First-principles data

SrSi2O5 (Cmce, No. 64) by r²SCAN + SOC → valence-band spin splitting 0.00 meV, linear spin-splitting coefficient for holes 0.00 eV Å, conduction-electron spin splitting 0.00 meV, spin-splitting coefficient α for conduction electrons 0.00 eV Å
Ba2LaIrO6 (C2/m, No. 12) by r2SCAN meta-GGA → ⟨μ_spin(Ir)⟩ including induced moments 1.98 Bohr magnetons
NaBa4Pu3O12 (C2/m, No. 12) by r²SCAN+U → magnetic polarization J 0.11 T
BaAl2Si2 (I4/mmm) by r2SCAN meta-GGA → volume per atom 23.0 Å³ per atom; vs experimental value: BaAl2Si2 (Pnma): volume = 23.16 Å³/atom (298 K, diffraction)
CsCl-type AgZn, (111) surface, outermost layer Zn, subsurface Ag and, on the other side, outermost layer Ag, subsurface Zn by r2SCAN meta-GGA → average surface energy 1.18 J/m², directionally averaged mean tensile surface stress f 0.7 N/m
TiS2 (R3m, No. 160) by PBEsol+DMFT → max. long-lived d moment (PM state) 0.044 Bohr magnetons, largest equal-time local magnetic moment of any d shell 1.455 Bohr magnetons
Ca2SI2 (R-3m, No. 166) by r²SCAN + SOC → valence-band spin splitting 0.00 meV, linear spin-splitting coefficient for holes 0.00 eV Å, conduction-electron spin splitting 0.00 meV, spin-splitting coefficient α for conduction electrons 0.00 eV Å
Hf2Ni2AlSb (I-42d, No. 122) by r2SCAN meta-GGA → formation energy from the elements -0.70 eV per atom
SrCuIn6 (P4/mmm, No. 123) by r2SCAN meta-GGA → Cu 3d electron count per atom (filled states) 9.7, occupied Cu 3d band center relative to the Fermi level -3.34 eV, In 5s electron count per atom (filled states) 1.1, occupied In 5s band center relative to the Fermi level -5.95 eV, In 5p electron count per atom (filled states) 2.2, occupied In 5p band center relative to the Fermi level -3.23 eV
rhombohedral Ba2BiTaO6 by r2SCAN meta-GGA → conduction-band effective mass parallel to the ab plane 0.58 m_e, electron effective mass along the c axis 0.53 m_e
TaVGe2Si2 (Amm2, No. 38) by r2SCAN meta-GGA → volume per atom 14.5 Å³ per atom
LaTiGe3 (P63/mmc, No. 194), (10-12) surface by r2SCAN meta-GGA → work function φ 3.91 eV
CuCd(AsO4)(OH) (Pnma, No. 62) by r²SCAN+U → average Bader charge of Cu 1.30 e, average Bader charge of Cd 1.41 e, average Bader charge of H 0.65 e, average Bader charge of As 2.79 e, average Bader charge of O -1.23 e
CoNi5Pt2 (I4/mmm, No. 139) by r2SCAN meta-GGA → absolute local spin moment on Co including SOC 2.16 Bohr magnetons, absolute local spin moment on Ni including SOC 0.81 Bohr magnetons, absolute local spin moment on Pt including SOC 0.25 Bohr magnetons, net spin moment μ_S from a spin-orbit calculation 6.24 μB per formula unit
FeSi64 (P-43m, No. 215), (110) surface, outermost layer FeSi16, subsurface 16 Si by r2SCAN meta-GGA → work function φ 4.80 eV
AgPtPS2 (Cmc21, No. 36) by r2SCAN meta-GGA → electron effective mass m* 0.33 m_e
Tl2BiPuS4 (P2/m, No. 10) by HSE06 hybrid DFT → computed minimum vertical gap between the valence and conduction bands 1.60 eV
LaPd5Au2 (I4/mmm) by r2SCAN meta-GGA → distance between the nearest palladium and gold atoms 2.79 Å, distance between the nearest lanthanum and palladium atoms 2.94 Å, d_NN(Pd–Pd) 2.94 Å
(Cu0.875Au0.125)2O (Pn-3m, No. 224), random solid solution by r2SCAN meta-GGA → volume per atom 13.3 Å³ per atom
B2 DyAl by r2SCAN meta-GGA → bare plasma frequency ω_pl 3.90 eV, Fermi-surface rms average of v_F 6.49 ×10⁵ m/s, λ × ρ_0 22.1 ×10⁻¹⁶ Ω m²
CaSn(AsO4)2 (C2/m, No. 12), holes in the valence band by HSE06 + SOC → thermoelectric power at 600 K and a carrier density of 1e+18 cm⁻³ 754 uV/K, thermoelectric power at 600 K and a carrier density of 1e+19 cm⁻³ 556 uV/K, thermoelectric power at 600 K and a carrier density of 1e+20 cm⁻³ 358 uV/K, thermoelectric power at 600 K and a carrier density of 1e+21 cm⁻³ 164 uV/K
SrPd2Si2 (I4/mmm, No. 139) by r2SCAN meta-GGA → real part of the dielectric constant at a wavelength of 633 nm -8.8, imaginary part of the dielectric constant at a wavelength of 633 nm 8.8
Bi2OTe2 (C2/m, No. 12) by SevenNet-0+D3(BJ) (machine-learned potential) → minimum optical phonon frequency ω_min at the Γ point (imaginary modes negative) 26.56 cm^-1
Ba6HfO8 (Fm-3m, No. 225), external pressure of 2 GPa by r2SCAN meta-GGA → minimum optical phonon frequency ω_min at the Γ point (imaginary modes negative) 27.08 cm^-1, one-third of the trace of the high-frequency dielectric tensor 3.671, static refractive index n(0) averaged over directions 1.916, birefringence Δn (n_e − n_o) 0.000